Simulation summary

formula & space group & case & method & remark & result & experiment \\
\hline
MnFeTe$_{4}$ & No. 10 & - & r²SCAN+rVV10 & - & N(E$_{F}$) including spin-orbit coupling 0.56 per eV per atom & - \\
MoSBr & No. 216 & - & DFT (r2SCAN) & - & formation energy relative to the convex hull 0.0 meV/atom; cohesive energy of the solid 4.23 eV atom⁻¹; theoretical density 5.48 g cm⁻³ & - \\
MgHf$_{2}$O$_{5}$ & No. 63 & H$_{i}$ & DD-RSH-CAM & - & (+1/-1) transition level above the valence band 5.60 eV; (+1/-1) transition level below the conduction band 2.47 eV & - \\
delafossite silver aluminum oxide & No. 166 & - & BLYP & - & computed band gap E$_{g}$ 1.37 eV & optical gap = 3.6 eV (powder, diffuse reflectance) \\
crystalline CdTi/a-HfO$_{2}$ interface, with 2 O/nm² at the interface & - & - & r²SCAN with HSE06 band edges & a learned potential made the glass; doubtful & φ$_{Bp}$ 4.311 eV & - \\
ordered Mg$_{0.5}$Cd$_{0.5}$Te$_{0.25}$Se$_{0.75}$ & No. 5 & Li$_{Cd}$, growth conditions giving the lowest defect formation energy & r²SCAN+rVV10 with HSE06 band edges & further charges may be stable & defect formation energy of the +1 charge state for E$_{F}$ at the valence band edge 1.69 eV; defect formation energy of the 0 charge state for E$_{F}$ at the valence band edge 0.92 eV; defect formation energy of the -1 charge state for E$_{F}$ at the valence band edge 1.69 eV & - \\
HfZrPd2Cu2In2 & P-4m2 & - & DFT (r2SCAN) & - & shear modulus 43.2 GPa; E-modulus 118 GPa; Poisson ratio (ν) 0.36; theoretical density 10.3 g cm⁻³; modulus of hydrostatic compression 144 GPa; A$_{U}$ 2.8 & - \\
BaSb$_{2}$Xe$_{5}$F$_{22}$ & No. 69 & - & DFT (r2SCAN) & - & density of states effective mass for electrons 1.4 m_0; conduction-band effective DOS at room temperature 4.3e+19 cm⁻³; energy separation between the two lowest conduction bands 0.28 eV; hole effective mass m$_{h}$* 4.6 m_0; density of states effective mass of holes 5.5 m_0; 300 K effective density of valence-band states N$_{V}$ 3.3e+20 cm⁻³ & - \\
elemental silver (Ag) & - & - & SCAN & - & aggregate shear modulus 31.0 GPa; effective isotropic Young modulus Y 85.0 GPa; orientation-averaged Poisson's ratio 0.371; single-crystal elastic constant C11 132 GPa; single-crystal elastic constant C12 98.2 GPa; single-crystal elastic constant C13 98.2 GPa & shear modulus = 30 GPa (polycrystal, annealed, commercial purity), Young's modulus = 75.8 GPa (fcc, average), Poisson's ratio = 0.38 (bulk), C11 = 120 GPa (fcc, single crystal, 298 K), C12 = 89.7 GPa (fcc, single crystal, 298 K) \\
Ti3Al5 & P4/mmm & - & DFT (r2SCAN) & - & (ρλ)_max (worst transport axis) 26.3 ×10⁻¹⁶ Ω m² & - \\
CaCuAg & No. 74 & - & r²SCAN+rVV10 & - & computed band gap E$_{g}$ 0.00 eV & - \\
RbBiGeSe$_{3}$ & No. 11 & - & r²SCAN+rVV10 & - & mean Bader basin volume V$_{Bader}$ of Rb 28.2 Å^3; mean Bader basin volume V$_{Bader}$ of Bi 22.9 Å^3; mean Bader basin volume V$_{Bader}$ of Ge 19.5 Å^3; mean Bader basin volume V$_{Bader}$ of Se 36.6 Å^3 & - \\
amorphous Ta56Ti44 oxide & - & - & r²SCAN+rVV10 & a learned potential made the glass & k$_{min}$(300 K) in the Cahill-Pohl model 0.87 W/(m K); high-temperature limit of the Cahill-Pohl minimum thermal conductivity 0.95 W/(m K); longitudinal sound velocity v$_{l}$ 4.46 km/s; transverse speed of sound 2.46 km/s & - \\
Y$_{3}$Pt$_{2}$Ga$_{9}$ & No. 71 & - & DFT (r2SCAN) & - & theoretical density 8.33 g cm⁻³; energy relative to competing phases 11 meV/atom; cohesive energy of the solid 4.28 eV atom⁻¹; D(E$_{F}$) 0.28 per eV per atom & - \\
CsLi2Br3 & Immm & - & hybrid DFT (HSE06) & - & computed band gap E$_{g}$ 5.61 eV & - \\
Y$_{3}$CoSn & No. 11 & - & DFT (r2SCAN) & - & Y 4d projected DOS at the Fermi level (states/eV per Y atom) 0.51; Co 3d projected DOS at the Fermi level (states/eV per Co atom) 0.22; Sn 5s projected DOS at the Fermi level (states/eV per Sn atom) 0.010; Sn 5p projected DOS at the Fermi level (states/eV per Sn atom) 0.14 & - \\
Sc$_{2}$Zn$_{3}$Ga$_{2}$ & No. 12 & - & DFT (r2SCAN) & - & main component V$_{zz}$ of the EFG tensor at Sc 1.26 ×10²¹ V/m²; η of the EFG at Sc 0.79; absolute value of the nuclear quadrupole coupling constant of scandium 6.68 MHz; Sc NQR frequency ν$_{NQR}$ (highest line) 1.34 MHz; main component V$_{zz}$ of the EFG tensor at Ga 5.69 ×10²¹ V/m²; η of the EFG at Ga 0.77 & - \\
Zn$_{3}$NiS$_{5}$ & No. 31 & - & r²SCAN+rVV10 & - & energy relative to competing phases 49 meV/atom; cohesive energy of the solid 3.57 eV atom⁻¹ & - \\
beta-niobium subcarbide & No. 162 & (10$\bar{1}$0)-oriented surface, top layer half a plane of Nb$_{2}$C, then Nb$_{2}$C & DFT (r2SCAN) & - & surface energy σ 3.10 J/m² & - \\
ordered BaGe$_{2.5}$Si$_{1.5}$O$_{9}$ & No. 174 & - & DFT (r2SCAN) & - & maximum longitudinal piezoelectric stress coefficient 0.06 C/m2; effective d$_{33}$ along the optimum direction 0.5 pC/N; maximum shear piezoelectric charge constant 1.0 pC/N; abs(d$_{h}$) 0.0 pC/N; largest longitudinal open-circuit electric field per unit uniaxial stress 6.6 mV m/N; maximum piezoelectric coupling k² for the thickness mode 0.0 % & - \\
Rh$_{4}$Zn$_{3}$Al & No. 123 & - & DFT (r2SCAN) & - & plasma frequency ω$_{p}$ 6.17 eV; Fermi velocity v$_{F}$ (rms) 7.34 ×10⁵ m/s; ρλ 9.72 ×10⁻¹⁶ Ω m²; minimum plasma frequency 5.14 eV; highest plasma frequency ω$_{p}$ in any direction 6.63 eV; ρλ product along the best axis 8.43 ×10⁻¹⁶ Ω m² & - \\
Ti$_{4}$Mn$_{3}$Ru & No. 47 & - & DFT (r2SCAN) & - & (ρλ)_max (worst transport axis) 20.6 ×10⁻¹⁶ Ω m²; transport spin polarization P$_{t}$ -27 % & - \\
La3Rh2Ag2Si4 & Immm & - & DFT (r2SCAN) & - & bulk modulus K 107 GPa & - \\
P2S7 & P21/c & interstitial H, in the growth that favours it most & r²SCAN+rVV10 with HSE06 band edges & - & defect formation energy of the +1 charge state for E$_{F}$ at the valence band edge -0.22 eV; defect formation energy of the 0 charge state for E$_{F}$ at the valence band edge 1.55 eV; defect formation energy of the -1 charge state for E$_{F}$ at the valence band edge 2.74 eV & - \\
KLiWO4·H2O & Pbca & - & r²SCAN with spin–orbit coupling & - & valence-band spin splitting 0.00 meV; valence-band spin-splitting coefficient α 0.00 eV Å; spin splitting of the conduction band 0.00 meV; SOC-induced spin-splitting parameter α (conduction band) 0.00 eV Å & - \\
Mg3In2Sn6 & P-1 & - & DFT (r2SCAN) & - & (ρλ)_max (worst transport axis) 17.4 ×10⁻¹⁶ Ω m² & - \\
MgFeScO4 & Imma & - & r²SCAN+U & - & CBM effective mass 6.30 m_0 & - \\
Sc$_{2}$ZrGa$_{2}$ & No. 127 & - & DFT (r2SCAN) & - & plasma frequency ω$_{p}$ 3.75 eV; Fermi velocity v$_{F}$ (rms) 3.68 ×10⁵ m/s; ρλ 14.0 ×10⁻¹⁶ Ω m²; minimum plasma frequency 2.46 eV; highest plasma frequency ω$_{p}$ in any direction 5.48 eV; ρλ product along the best axis 7.15 ×10⁻¹⁶ Ω m² & - \\
β-silicon nitride & No. 176 & - & PET-OMAD-S (machine-learned potential) & - & minimum optical phonon frequency ω$_{min}$ at the Γ point (imaginary modes negative) 172.5 cm⁻¹ & - \\
Pd$_{3}$Ag$_{2}$Sn & No. 65 & - & DFT (r2SCAN) & - & ε$_{2}$^inter(0.5 eV) 48; ε$_{2}$^inter(0.75 eV) 38; ε$_{2}$^inter(1 eV) 32; ε$_{2}$^inter(1.25 eV) 24; ε$_{2}$^inter(1.5 eV) 19; ε$_{2}$^inter(2 eV) 15 & - \\
YPdZnGe2 & I-4m2 & - & DFT (r2SCAN) & - & daylight transmittance of a 10 nm film 29 %; bandwidth of hyperbolic dispersion 0.05 eV; average interband ε₂ between 800 and 2500 nm 27 & - \\
ordered ZnSe$_{0.5}$Te$_{0.5}$ & No. 122 & - & DFT (PBEsol) & - & minimum optical phonon frequency ω$_{min}$ at the Γ point (imaginary modes negative) 59.51 cm⁻¹ & - \\